First-principles data

Cs₃AsO₄ (#173)
functional: GAM
remark: doubtful
hole mass (harmonic mean over directions): 5.294 m_e

RbKNa₂Se₂ (#99)
functional: GGA-PBEsol
remark: doubtful
hole mass (harmonic mean over directions): 1.191 m_e

C4Cl3CoO4Ge (R3)
functional: rev-vdW-DF2
remark: doubtful
hole mass (harmonic mean over directions): 9.204 m_e

YClAt₂ (#160), on the lattice of LaClAt2
functional: rev-vdW-DF2
hole mass (harmonic mean over directions): 0.499 m_e

C₁₀H₈I₂N₂Pt (#15)
functional: rev-vdW-DF2
remark: doubtful
hole mass (harmonic mean over directions): 3.018 m_e

BaSc2S2Se2 (Cccm)
functional: GGA-PBEsol
hole mass (harmonic mean over directions): 1.269 m_e

davemaoite (CaSiO₃) (#221), -1.5% biaxial strain in the (001) plane
functional: r²SCAN
remark: doubtful
hole mass (harmonic mean over directions): 0.893 m_e

Cs₃SO₄H (#215), on the lattice of Cs3SO4F
functional: r2SCAN+rVV10
hole mass (harmonic mean over directions): 0.528 m_e

HgIn₂Se₂Te₂ (#5)
functional: r²SCAN
hole mass (harmonic mean over directions): 0.211 m_e

BeAl₂SiN₄ (#121)
functional: AM05
remark: doubtful
hole mass (harmonic mean over directions): 0.722 m_e

GeHfO₄ (#38)
functional: GGA-PBEsol
remark: doubtful
hole mass (harmonic mean over directions): 3.266 m_e

BaSrLa₄Zn₂O₁₀ (#97)
functional: GGA-PBEsol
hole mass (harmonic mean over directions): 1.000 m_e
shear modulus (Hill average): 54.72 GPa
Young's modulus (Hill average): 141.7 GPa
highest zone-centre vibration of the computed cell: 628.1 cm⁻¹
energy of mixing from BaLa2ZnO5 and SrLa2ZnO5 in the I4/mcm structure: 0.629 meV/atom
Poisson's ratio (Hill average): 0.295

Sr₃SeTe₂ (#164)
functional: r²SCAN
hole mass (harmonic mean over directions): 0.425 m_e
shear modulus (Hill average): 24.48 GPa
Young's modulus (Hill average): 60.40 GPa
elastic constant C11: 68.18 GPa
elastic constant C12: 19.48 GPa

TiSHCl (R3m), +0.8% biaxial strain in the (0001) plane
functional: DFT-LDA
hole mass (harmonic mean over directions): 1.355 m_e
energy relative to the unstrained cell: 1.312 meV/atom
mean in-plane stress, positive in tension: 2.015 GPa

Cs₂HfClBr₅ (#107), on the lattice of Cs2TiClBr5
functional: vdW-DF-cx
remark: doubtful
hole mass (harmonic mean over directions): 1.045 m_e

Na₄BaAs₂ (#166), +1% biaxial strain in the (10-10) plane
functional: HLE16
hole mass (harmonic mean over directions): 0.547 m_e

Cd₄TaNbN₆ (#5)
functional: r2SCAN+rVV10
remark: doubtful
hole mass (harmonic mean over directions): 0.739 m_e

AuAlS₂ (#166)
functional: PBEsol+D3(BJ)
hole mass (harmonic mean over directions): 0.611 m_e

MgSn2ZnTe4 (Pmm2)
functional: SCAN
hole mass (harmonic mean over directions): 0.412 m_e

C₆H₄BCl₃N₂Te (#12)
functional: r2SCAN+D3(BJ)+SOC
remark: doubtful
hole mass (harmonic mean over directions): 1.619 m_e

BeCu₂BrCl₃ (#8)
functional: GGA-PBEsol
hole mass (harmonic mean over directions): 1.550 m_e
shear modulus (Hill average): 13.66 GPa
Young's modulus (Hill average): 35.95 GPa
highest zone-centre vibration of the computed cell: 538.0 cm⁻¹
energy of mixing from BeCu2Cl4 and BeCu2Br4 in the I-42m structure: 2.347 meV/atom
Poisson's ratio (Hill average): 0.316

CaGeF4 (Amm2)
functional: r²SCAN
hole mass (harmonic mean over directions): 2.931 m_e
shear modulus (Hill average): 27.92 GPa
Young's modulus (Hill average): 73.49 GPa
Poisson's ratio (Hill average): 0.316
longitudinal speed of sound in a polycrystal: 5.293 km/s

H₂Sn₂SOI₂ (#8)
functional: rVV10
remark: doubtful
hole mass (harmonic mean over directions): 0.861 m_e

Li5NI2 (Immm), on the lattice of Li5NBr2
functional: LAK
remark: doubtful
hole mass (harmonic mean over directions): 3.108 m_e

LuGaB2O6 (R-3)
functional: GGA-PBEsol
hole mass (harmonic mean over directions): 1.780 m_e

GaAl6P7 (I-4m2)
functional: GGA-PBEsol
hole mass (harmonic mean over directions): 0.331 m_e
shear modulus (Hill average): 46.64 GPa
Young's modulus (Hill average): 118.6 GPa
elastic constant C11: 158.3 GPa
elastic constant C12: 36.58 GPa

ZrS₃ (#63), at 3 GPa
functional: rMS-RPBEl
hole mass (harmonic mean over directions): 1.857 m_e
experiment: ZrS3 (P21/m) at ambient pressure: hole mass 0.87 m_e (along b, nano-ARPES)

CaZn₄O₅ (#139)
functional: r2SCAN+D3(BJ)
hole mass (harmonic mean over directions): 1.056 m_e

BeZnSi₂P₄ (#82)
functional: AK13
hole mass (harmonic mean over directions): 0.369 m_e

CaCdZn₃Se₅ (#44)
functional: PBEsol+U
hole mass (harmonic mean over directions): 0.797 m_e

GeBi2Sb2S7 (P-3m1)
functional: TASK
hole mass (harmonic mean over directions): 0.899 m_e

Y2Tl2TeS3 (Cm)
functional: DFT-LDA
hole mass (harmonic mean over directions): 0.532 m_e